Calculated properties

Crystal  Symmetry  Functional  Remark  Net magnetic moment [μB/atom]  observed
MnCrIr₂O₅F₃  Pca2₁, no. 29  r²SCAN+U  the magnetic order is undecided  0.00  -
MnMoTeBr₃  Pm, no. 6  r²SCAN+U+rVV10  -  0.00  -
C15 LuFe₂  -  r²SCAN  -  1.24  saturation moment per atom = 0.95 μB (lower end of the range 2.85-3.00 quoted from two earlier measurements)
K2SnSiTe4  I-42m  r²SCAN+rVV10  -  0.00  -
full-Heusler Co₂FeAl  -  r²SCAN  -  1.25  saturation moment per atom = 1.32 μB (low temperature compared to Tc, SQUID magnetometry)
Th₂UO₆  Immm, no. 71  r²SCAN  -  0.00  -
aeschynite-type calcium metatantalate  -  r²SCAN  -  0.00  -
Ba₂Sr₂As₂O  I4/mmm, no. 139  r²SCAN  -  0.00  -
PdSeS  P3m1, no. 156  r²SCAN+rVV10  -  0.00  -
Si₂Se₃Cl₂  Imm2, no. 44  r²SCAN+D4  -  0.00  -
CaNb₃O₆  P6̄2m, no. 189  r²SCAN  -  0.00  -
PrRh₂Si₂  I4/mmm, no. 139  PBE  4f moments left out  0.00  -